Crystal; Symmetry; System; Functional; Result; lab value
tetragonal molybdenum boride MoB₂; I4₁/amd; -; MACE-MPA-0 (machine-learned potential); formation energy -0.31 eV per atom; MoB2 (phase not stated): formation enthalpy -23 kcal/mol (298 K)
Fe2Al5Ge3; P3m1; -; DFT (r2SCAN); formation energy -0.12 eV per atom; -
rhombohedral titanium tungsten oxide Ti₆WO₁₂; R3̄; -; hybrid DFT (HSE06); total magnetic moment per atom 0.32 μB per atom; -
tetragonal Au-Ag-Sn compound Au₂AgSn; I4̄m2; -; hybrid DFT (HSE06); "DOS near E_F (about ±0.2 eV) 0.242 states/eV per atom; ⟨v_F⟩ 9.944 10⁵ m/s"; -
orthorhombic mercury cadmium sulfide HgCd₂S₃; Cmc2₁; In_Cd center, Δμ at the growth limit of lowest defect ΔH_f; r2SCAN+rVV10 with HSE06 band edges; defect formation energy at mid-gap -0.32 eV; -
monoclinic Mg-In-Bi compound Mg₄In₇Bi; C2/m; -; DFT (r2SCAN); "number of electrons in occupied 6p states per Bi atom 3.5; centroid of the occupied Bi 6p PDOS (E_F = 0) -2.78 eV"; -
rhombohedral nickel rhodium fluoride NiRhF₆; R3̄; (0001) plane strained biaxially by +2.4%; DFT (r2SCAN); lowest optical phonon frequency at Γ (imaginary shown as negative) 140.6 cm^-1; -
cubic nickel boride Ni₂B; Fm3̄m; -; DFT (r2SCAN); mean atomic volume 9.3 Å³ per atom; Ni2B (I4/mcm): volume 8.82 Å³/atom (diffraction)
Rb2(PF6)F2; C2/m; -; DFT (r2SCAN); hole effective mass along the c axis 39 m0; -
tetragonal Co-Ni compound Co₄Ni₅; I4/m; -; DFT (r2SCAN); "resistivity–mean free path product along the worst axis 10.0 ×10⁻¹⁶ Ω m²; spin polarization P of the electric current 65 %"; -
monoclinic europium gallium phosphide Eu₃Ga₂P₄; C2/c; -; DFT (r2SCAN); "plasma frequency 0.31 eV; RMS Fermi velocity 1.52 ×10⁵ m/s; bulk resistivity × electron mean free path 862 ×10⁻¹⁶ Ω m²; minimum unscreened plasma frequency 0.25 eV; Drude plasma energy (maximum over directions) 0.33 eV; ρλ along the most favorable axis 761 ×10⁻¹⁶ Ω m²"; -
10H-SiC; P3m1; -; DFT (r2SCAN); "energy above the hull (EAH) 0.0 meV per atom; atomization energy per atom 6.44 eV per atom; volumetric mass density 3.22 g cm⁻³"; "SiC (6H, P63mc): density 3.217 g/cm³ (X-ray); SiC (phase not stated): cohesive energy 6.15 eV per atom"
trigonal Sr₃Ga₃SbSi₂O₁₄; P321; -; DFT (r2SCAN); heat capacity per unit mass at 300 K 0.479 J g⁻¹ K⁻¹; -
MnMoN2; P63/mmc; -; DFT (r2SCAN); "11 component of the elastic stiffness tensor in Voigt notation 512 GPa; 12 component of the elastic stiffness tensor in Voigt notation 182 GPa; 13 component of the elastic stiffness tensor in Voigt notation 129 GPa; 33 component of the elastic stiffness tensor in Voigt notation 451 GPa; 44 component of the elastic stiffness tensor in Voigt notation 93.8 GPa"; -
monoclinic Al₅P₂AsBi₂; C2; -; DFT (PBEsol); lowest optical phonon frequency at Γ (imaginary shown as negative) 66.04 cm^-1; -
MgZn3O4; P3m1; +2.25% uniaxial strain along [0001]; hybrid DFT (HSE06); theoretical lowest direct bandgap 2.855 eV; Mg0.25Zn0.75O (alloy, wurtzite, P63mc): band gap 3.8 eV (film, 300 K, optical absorption)